DFT results

Fe3 Hf2 V1 (R-3m); r²SCAN; electrons per atom (filled shells, Hf 5d): 3.2; band centre from the Fermi level (filled shells, Hf 5d): -2.21 eV; electrons per atom (filled shells, V 3d): 3.9; band centre from the Fermi level (filled shells, V 3d): -2.02 eV; electrons per atom (filled shells, Fe 3d): 6.7; band centre from the Fermi level (filled shells, Fe 3d): -2.61 eV
B10 Ca1 H4 Li4 O20 (Pnc2), Li antisite on the Ca site; r2SCAN with HSE06 band edges (remark: further charges may be stable); unpaired electrons (charge 0): 1; unpaired electrons (charge -1): 0.00
As1 N1 Zr3 (Cmcm); r²SCAN; width of hyperbolic range: 0.00 eV; mean interband ε2 from 800 to 2500 nm: 37
DyZnPO (R-3m); r²SCAN; field gradient Vzz (Zn): 3.64 ×10²¹ V/m²; field gradient's asymmetry (Zn): 0.00; quadrupole coupling size (Zn): 10.7 MHz; highest NQR line (Zn): 3.22 MHz; field gradient Vzz (P): 0.81 ×10²¹ V/m²; field gradient's asymmetry (P): 0.00
Ge1 Hf3 O8 (I-42m), native O interstitial, growth conditions giving the lowest defect formation energy; r2SCAN with HSE06 band edges; formation energy with Fermi level at valence band top (charge +2): 1.89 eV; formation energy with Fermi level at valence band top (charge +1): 2.43 eV; formation energy with Fermi level at valence band top (charge 0): 3.36 eV; formation energy with Fermi level at valence band top (charge -1): 6.16 eV; formation energy with Fermi level at valence band top (charge -2): 8.42 eV
film of 3C-Ag(111) on rhombohedral NaBiO3(0001); r2SCAN+rVV10; shortest distance across: 2.24 Å; interface dipole: 0.715 eV
calcite-type scandium orthoborate; r2SCAN0; volume: 9.9 Å³/atom; vs experiment: volume = 9.93 Å³/atom (diffraction)
Ge1 S8 Sc2 Zr2 (P2_1/c); r²SCAN; density: 3.34 g/cm³; energy above competing phases: 56 meV/atom; cohesive energy: 5.27 eV/atom